First-principles data

Ti3OCl7 in Cm | r²SCAN+U+rVV10 | in-plane m<sub>e</sub>* 43 mₑ | m<sub>e</sub>* (DOS) 24 mₑ | electron effective density of states (Nc) at room temperature 3e+21 cm⁻³ | energy of the next same-spin conduction band above the lowest conduction band 0.01 eV | hole effective mass m<sub>p</sub>* 17 mₑ | intralayer hole effective mass 12 mₑ
Y<sub>8</sub>PtSe<sub>3</sub>S<sub>4</sub> in R-3m, #166 | r²SCAN | CIELAB lightness 67 | a* value 1 | CIELAB b* (+ yellow, − blue) 9 | C* value in CIELAB color space 9
InGeSb in P2<sub>1</sub>3, #198 | HSE06 | calculated bandgap energy 0.00 eV
Au2Na2Te4U in No. 12 | r²SCAN+rVV10 shifted to the HSE06 gap | n(0) 3.21 | high-frequency dielectric constant 10.3 | n at 589 nm 3.37 | Δn(λ → ∞) 0.279 | birefringence at a wavelength of 589 nm 0.343 | photon energy at which the direct absorption coefficient reaches 1 μm⁻¹ 0.99 eV
La<sub>2</sub>H<sub>4</sub>S in R-3m, #166 | r²SCAN | largest phonon frequency in the Brillouin zone 1222 cm⁻¹ | highest Γ-point LO phonon wavenumber 1222 cm⁻¹ | ⟨ω<sub>ph</sub>⟩ 567 cm⁻¹ | Debye characteristic temperature from the first moment of the phonon spectrum 1088 K | maximum phonon gap width Δω<sub>max</sub> 84 cm⁻¹ | vibrational zero-point energy 105.5 meV per atom
BaIr<sub>2</sub>In<sub>2</sub> in I4/mmm, #139 | r²SCAN | Fermi-level density of states g(E<sub>F</sub>) in the presence of SOC 0.47 per eV per atom
wurtzite CuI in P6<sub>3</sub>mc, #186 | r²SCAN + spin-orbit coupling | Seebeck tensor component S<sub>aa</sub> at 900 K without doping -594 μV K⁻¹ | thermopower S (undoped, c direction, 900 K) -663 μV K⁻¹
LaV2O6(IO3) in Pbcm, V on La's site | DD-RSH-CAM | donor ionization energy (+1/0) 3.42 eV | acceptor ionization energy (0/-1) 2.49 eV | (0/-1) defect level below the bottom of the conduction band 2.81 eV
AgAl2O3Cl in Cm | HSE12 (remark: doubtful) | hole effective mass (harmonic mean over directions) 1.255 mₑ
YAgOSe in R-3m, #166 | HSE06 | calculated widest DOS gap near the Fermi level E<sub>F</sub> 1.591 eV | calculated energy gap between occupied and unoccupied states 1.591 eV
CaZnGe in P-6m2, #187 | r²SCAN | mean imaginary dielectric constant ε₂ due to interband transitions at wavelengths of 800 to 2500 nm 13
CsHg<sub>2</sub>InBr<sub>4</sub> in P1, #1 | r²SCAN+rVV10 shifted to the HSE06 gap | photon energy at which the direct absorption coefficient reaches 1 μm⁻¹ 3.05 eV | calculated optical absorption onset relative to E<sub>g</sub> 0.14 eV | photon energy at which the direct absorption coefficient reaches 10 μm⁻¹ 3.92 eV | absorption coefficient at 589 nm from direct transitions 0.00 per μm | ideal PCE at 0.5 μm absorber thickness (direct transitions only) 3.8 %
Sc<sub>4</sub>Nb<sub>5</sub>C<sub>4</sub>N<sub>5</sub> in P-3m1, #164, spin-orbit: if heavy | r²SCAN with the coupling to phonons | electronic heat capacity coefficient calculated with r2SCAN, after any correction for spin-orbit interaction 20.23 mJ/(mol K²)
Hf<sub>4</sub>TeS in P-3m1, #164 | r²SCAN with the coupling to phonons | r2SCAN Sommerfeld coefficient 5.84 mJ/(mol K²)
In<sub>3</sub>Ga<sub>3</sub>N<sub>2</sub>P<sub>2</sub>As<sub>2</sub> in P1, #1 | PET-MAD-S 1.6 (machine-learned potential) | G<sub>H</sub> 44.03 GPa | Young's modulus (Voigt–Reuss–Hill average) 112.3 GPa | highest Γ-point phonon frequency of the simulation cell 535.6 cm⁻¹ | alloy formation enthalpy from the Cm parent compounds Ga<sub>3</sub>NPAs and In<sub>3</sub>NPAs 57.71 meV per atom | ν (Hill average) 0.276 | Vickers hardness (empirical model) 6.648 GPa
RbAgThSe3 in Cmcm | r²SCAN+rVV10 | electric field gradient (EFG) V<sub>zz</sub> at thorium nuclei 12.0 ×10²¹ V/m² | asymmetry parameter of the electric field gradient at Th 0.97 | unsigned quadrupole coupling constant (QCC) of Th 904 MHz | highest NQR transition frequency for Th 240 MHz
SrYAl2 in Amm2 | HSE06 (remark: doubtful: it relaxed to a cell whose proportions differ from the given one's by over 8%) | speed of sound (shear waves, polycrystal) 2.890 km s⁻¹ | Debye temperature derived from elastic moduli 309.0 K
Mg<sub>2</sub>AsN<sub>3</sub> in Cmc2<sub>1</sub>, #36, vanadium at the Mg position, at the chemical potentials of the host's decomposition phases | r²SCAN with HSE06 band edges | formation energy (charge 0, Fermi level at VBM) 3.67 eV | formation energy (charge -1, Fermi level at VBM) 8.11 eV | formation energy (charge -2, Fermi level at VBM) 12.26 eV
SrMgCo<sub>2</sub>F<sub>8</sub> in P2/m, #10, (10-1) surface plane, F-terminated, with F and 2 F beneath, from the bulk band edges | r²SCAN+U | surface EA 2.73 eV
Na4Zr2Si3O12 in R-3c | r²SCAN shifted to the HSE06 gap | photon energy at which the direct absorption coefficient reaches 1 μm⁻¹ 6.60 eV | calculated optical absorption onset relative to E<sub>g</sub> 0.49 eV | photon energy at which the direct absorption coefficient reaches 10 μm⁻¹ 6.86 eV | absorption coefficient at 589 nm from direct transitions 0.00 per μm | ideal PCE at 0.5 μm absorber thickness (direct transitions only) 0.0 %
Zn4Re2Te3O20 in P-3 | r²SCAN+rVV10 | heat of formation -1.41 eV atom⁻¹
wolframite-type MgWO<sub>4</sub> | BEEF-vdW | calculated direct gap E<sub>g</sub>^dir 3.40 eV; vs experiment: band gap 4.06 eV (wolframite, direct, optical absorption)
Ba<sub>2</sub>ScNpS<sub>6</sub> in P2<sub>1</sub>/c, #14 | r²SCAN+rVV10 | m<sub>e</sub>* 3.40 mₑ
Fe<sub>2</sub>Sc<sub>2</sub>S<sub>5</sub> in Cmc2<sub>1</sub>, #36 | HSE06 | calculated direct gap E<sub>g</sub>^dir 0.91 eV
TiNi in P31m, #157 | r²SCAN | modulus of elasticity in shear 40.4 GPa | Young's modulus E 112 GPa | Poisson's coefficient ν 0.39 | mass density 6.64 g/cm³ | K 162 GPa | universal elastic anisotropy (A<sub>U</sub>) 0.38; vs experiment: TiNi (austenite, Pm-3m): Young's modulus 83 GPa (approximate); TiNi (phase not stated): shear modulus 27 GPa (parent (austenite) phase), Poisson's ratio 0.33; TiNi (B2, Pm-3m): bulk modulus 140 GPa; TiNi (phase not stated): density 6.5 g/cm³ (shape-memory alloy)
Sc2(SeO3)2(SeO4) in P21/c, Se vacancy, site 4e at 0.29 0.1 0.05 | DD-RSH-CAM | (+1/0) defect level above the top of the valence band 3.24 eV | donor ionization energy (+1/0) 4.50 eV | acceptor ionization energy (0/-1) 4.13 eV | (0/-1) defect level below the bottom of the conduction band 3.61 eV | (-1/-2) defect level above the top of the valence band 4.92 eV | (-1/-2) defect level below the bottom of the conduction band 2.82 eV
BaSrZnSi in R3m, #160, keeping the BaSrZnAl lattice | r²SCAN+D3(BJ) | DOS within ~0.2 eV of E<sub>F</sub> 0.421 states/eV per atom | mean Fermi velocity ⟨v<sub>F</sub>⟩ 2.377 10⁵ m/s
Zn<sub>3</sub>Mo<sub>2</sub>O<sub>9</sub> in P2<sub>1</sub>/m, #11, Cl at the O position, 2e Wyckoff site, (x, y, z) = (0.58, 0.25, 0.16) | r²SCAN with HSE06 band edges | (+1/0) defect level above the top of the valence band 3.12 eV | donor ionization energy (+1/0) 1.38 eV
LiYO<sub>2</sub> in P4/nmm, #129 | PBEsol | average volume per atom 12.2 Å³/atom; vs experiment: LiYO2 (P21/c): volume 12.87 Å³/atom (diffraction)
Mn2Ni9As in P4/mmm | r²SCAN | fractional change in magnetic moment per fractional change in volume 0.75 | K 189 GPa
rock-salt CdO (100) deposited on orthorhombic AlInN<sub>2</sub> (010) [wurtzite (10-10)] | r²SCAN+rVV10 with HSE06 band edges | band offset VBM(CdO) − VBM(AlInN<sub>2</sub>) -0.753 eV | band offset CBM(CdO) − CBM(AlInN<sub>2</sub>) -2.39 eV
Ca<sub>2</sub>MgGa<sub>2</sub> in C2/m, #12 | r²SCAN | calcium 3d density of states at the Fermi energy per eV per calcium atom 0.52 | gallium 4s density of states at the Fermi energy per eV per gallium atom 0.032 | gallium 4p density of states at the Fermi energy per eV per gallium atom 0.97